crystal, symmetry, case, functional, remark, result, experiment
SnP2, Pa-3, -, r2SCAN, -, cohesive energy 3.38 eV/atom; states at Fermi level 0.19 per eV per atom; unenhanced Sommerfeld coefficient 1.35 mJ/(mol K²); density 4.75 g/cm³; formation energy with spin-orbit coupling -0.034 eV/atom, -
Zr8Co2N, C2/m, +2.4% uniaxial strain along [010], PBEsol+DMFT, -, electronic heat capacity coefficient γ 29.55 mJ/(mol K²), -
CrMn5O12, "C2/m, monoclinic", -, r2SCAN+U+rVV10, -, vibrational entropy (50 K) 11 J/(mol K); vibrational entropy (100 K) 43 J/(mol K); vibrational entropy (200 K) 140 J/(mol K); vibrational entropy (298 K) 245 J/(mol K); vibrational entropy (600 K) 499 J/(mol K); vibrational entropy (1000 K) 715 J/(mol K), -
CsNO3, "Pmmn, orthorhombic", -, "a learned potential, harmonic, on a structure that the potential relaxed and DFT didn't", -, ratio of the lowest phonon gap's upper edge to its lower (1 if there is no gap) by a learned potential 4.08; zero-point energy by a learned potential 87.7 meV per atom; vibrational entropy at 298 K by a learned potential 141.0 J/(mol K), CsNO3 (P31): standard entropy = 155.2 J/(mol K) (298 K)
Nb2B, "R-3m, rhombohedral", -, PBEsol+DMFT, -, electronic heat capacity coefficient γ 9.099 mJ/(mol K²), -
Sn3InBa2, "Fmmm, orthorhombic", -, r2SCAN, -, energy above hull 89 meV/atom; cohesive energy 3.32 eV/atom; states at Fermi level 0.58 per eV per atom; unenhanced Sommerfeld coefficient 8.28 mJ/(mol K²); density 5.75 g/cm³; formation energy with spin-orbit coupling -0.613 eV/atom, -
Au, "R-3m, rhombohedral", -, r2SCAN, -, lowest optical phonon at the zone centre (negative if imaginary) 30.03 cm⁻¹; mean linear thermal expansion coefficient at 300 K 18.08 10⁻⁶/K; mean Grüneisen parameter at 300 K 3.539; heat capacity at constant pressure at 300 K 26.22 J/(mol K); entropy at 298.15 K 50.49 J/(mol K), "Au (Fm-3m): linear thermal expansion coefficient = 14.2 10⁻⁶/K (at STP), heat capacity = 25.4 J/(mol K) (293 K), standard entropy = 11.4 cal/(mol K) (298 K, third-law calorimetry); Au (close-packed, Fm-3m): Grüneisen parameter = 3.1"
ZnAuPdNi, "Pmmm, orthorhombic", -, PBEsol+DMFT, -, electronic heat capacity coefficient γ 19.292 mJ/(mol K²), -
InPtTh, "P-62m, hexagonal", -, r2SCAN, -, energy above hull 0.0 meV/atom; cohesive energy 5.76 eV/atom; states at Fermi level 0.41 per eV per atom; unenhanced Sommerfeld coefficient 2.91 mJ/(mol K²); density 12.88 g/cm³; formation energy with spin-orbit coupling -1.086 eV/atom, -
In2Sc5Te2, "Cmce, orthorhombic", -, r2SCAN, -, energy above hull 8 meV/atom; cohesive energy 4.15 eV/atom; states at Fermi level 0.43 per eV per atom; unenhanced Sommerfeld coefficient 9.18 mJ/(mol K²); density 5.44 g/cm³; formation energy with spin-orbit coupling -0.870 eV/atom, -
RhCo5MoTa, "P4/mmm, tetragonal", -, PBEsol+DMFT, -, electronic heat capacity coefficient γ 27.008 mJ/(mol K²), -
AuAgNi2Se8, "C2/m, monoclinic", -, PBEsol+DMFT, -, electronic heat capacity coefficient γ 16.84 mJ/(mol K²), -
Au3TaTe4, P-43m, -, r2SCAN, -, lowest optical phonon at the zone centre (negative if imaginary) 34.39 cm⁻¹; mean Grüneisen parameter at 300 K 0.808; heat capacity at constant pressure at 300 K 196.00 J/(mol K); entropy at 298.15 K 377.84 J/(mol K), -
Hf5SnSb2, I4/mcm, -, r2SCAN, -, energy above hull 6 meV/atom; cohesive energy 5.53 eV/atom; states at Fermi level 0.58 per eV per atom; unenhanced Sommerfeld coefficient 10.88 mJ/(mol K²); density 12.11 g/cm³; formation energy with spin-orbit coupling -0.513 eV/atom, -
Zn2Ag7Mg2, "Imm2, orthorhombic", -, r2SCAN, -, energy above hull 65 meV/atom; cohesive energy 2.45 eV/atom; states at Fermi level 0.27 per eV per atom; unenhanced Sommerfeld coefficient 7.0 mJ/(mol K²); density 8.17 g/cm³, -
TiTa5Si8, "Amm2, orthorhombic", -, PBEsol+DMFT, -, electronic heat capacity coefficient γ 13.69 mJ/(mol K²), -
Pt4La2Sb3As, "P-4m2, tetragonal", -, r2SCAN, -, energy above hull 54 meV/atom; cohesive energy 5.10 eV/atom; states at Fermi level 0.30 per eV per atom; unenhanced Sommerfeld coefficient 7.1 mJ/(mol K²); density 11.18 g/cm³; formation energy with spin-orbit coupling -0.961 eV/atom, -
Cr2O, "Pbcn, orthorhombic", lattice fixed to that of Cr2N, PBEsol+DMFT, -, electronic heat capacity coefficient γ 14.676 mJ/(mol K²), -
CoFeB2, "Pmn2_1, orthorhombic", -, r2SCAN, -, energy above hull 34 meV/atom; cohesive energy 5.69 eV/atom; states at Fermi level 0.45 per eV per atom; unenhanced Sommerfeld coefficient 4.28 mJ/(mol K²); density 7.23 g/cm³, -
Zr4NiPt, I422, -, r2SCAN, -, energy above hull 3 meV/atom; cohesive energy 6.08 eV/atom; states at Fermi level 1.01 per eV per atom; unenhanced Sommerfeld coefficient 14.34 mJ/(mol K²); density 8.85 g/cm³; formation energy with spin-orbit coupling -0.573 eV/atom, -
Fe46Co38B16 metallic glass (at.%), -, -, r2SCAN, a learned potential made the glass, vibrational entropy at 300 K 3.09 k_B per atom; zero-point energy 47.1 meV/atom, -
VAlInF6, "P312, trigonal", -, r2SCAN+U, -, isochoric heat capacity (50 K) 47.7 J/(mol K); isochoric heat capacity (100 K) 90.0 J/(mol K); isochoric heat capacity (200 K) 153.0 J/(mol K); isochoric heat capacity (298 K) 184.5 J/(mol K); isochoric heat capacity (600 K) 212.4 J/(mol K); isochoric heat capacity (1000 K) 220.5 J/(mol K), -
GaTb3O6, "Cmc2_1, orthorhombic", -, r2SCAN, -, isochoric heat capacity (50 K) 35 J/(mol K); isochoric heat capacity (100 K) 87 J/(mol K); isochoric heat capacity (200 K) 161 J/(mol K); isochoric heat capacity (298 K) 198 J/(mol K); isochoric heat capacity (600 K) 234 J/(mol K); isochoric heat capacity (1000 K) 244 J/(mol K), -
Hf2PaNa3S6, "C2/m, monoclinic", -, r2SCAN, -, energy above hull 62 meV/atom; cohesive energy 5.01 eV/atom; states at Fermi level 0.34 per eV per atom; unenhanced Sommerfeld coefficient 9.6 mJ/(mol K²); density 5.74 g/cm³; formation energy with spin-orbit coupling -1.668 eV/atom, -
In2Sc6CN, "Fm-3m, cubic", -, r2SCAN, -, energy above hull 0.0 meV/atom; cohesive energy 5.19 eV/atom; states at Fermi level 0.38 per eV per atom; unenhanced Sommerfeld coefficient 9.1 mJ/(mol K²); density 4.79 g/cm³, -
Fe2Li3Na3F12 fluoride garnet, -, -, r2SCAN+U, -, isochoric heat capacity (50 K) 72 J/(mol K); isochoric heat capacity (100 K) 198 J/(mol K); isochoric heat capacity (200 K) 346 J/(mol K); isochoric heat capacity (298 K) 414 J/(mol K); isochoric heat capacity (600 K) 474 J/(mol K); isochoric heat capacity (1000 K) 490 J/(mol K), -
AuCuRhMg3Y3, "P-6, hexagonal", -, r2SCAN, -, energy above hull 0.0 meV/atom; cohesive energy 3.90 eV/atom; states at Fermi level 0.83 per eV per atom; unenhanced Sommerfeld coefficient 17.64 mJ/(mol K²); density 6.03 g/cm³; formation energy with spin-orbit coupling -0.552 eV/atom, -
LaF3, "Pm-3n, cubic", -, "r2SCAN, harmonic, at constant volume", -, harmonic heat capacity at 298 K by r2SCAN 88.0 J/(mol K), "LaF3 (P-3c1): heat capacity = 90.28 J/(mol K) (298.15 K, adiabatic calorimetry)"
PtNi2Cr, "P4/mmm, tetragonal", -, r2SCAN, -, energy above hull 79 meV/atom; cohesive energy 4.78 eV/atom; states at Fermi level 0.84 per eV per atom; unenhanced Sommerfeld coefficient 7.96 mJ/(mol K²); density 12.22 g/cm³; formation energy with spin-orbit coupling -0.158 eV/atom, -
a-C95H5 (density 2.440 g/cm³), -, -, r2SCAN+rVV10, a learned potential made the glass, vibrational entropy at 300 K 0.630 k_B per atom; zero-point energy 174 meV/atom, -
PdIr5Y6, "Immm, orthorhombic", -, r2SCAN, -, energy above hull 0.0 meV/atom; cohesive energy 6.25 eV/atom; states at Fermi level 0.36 per eV per atom; unenhanced Sommerfeld coefficient 10.2 mJ/(mol K²); density 11.01 g/cm³; formation energy with spin-orbit coupling -0.860 eV/atom, -
Ga2ZnPt4Sc, "P4/mmm, tetragonal", -, r2SCAN, -, energy above hull 100 meV/atom; cohesive energy 5.05 eV/atom; states at Fermi level 0.26 per eV per atom; unenhanced Sommerfeld coefficient 4.96 mJ/(mol K²); density 14 g/cm³; formation energy with spin-orbit coupling -0.772 eV/atom, -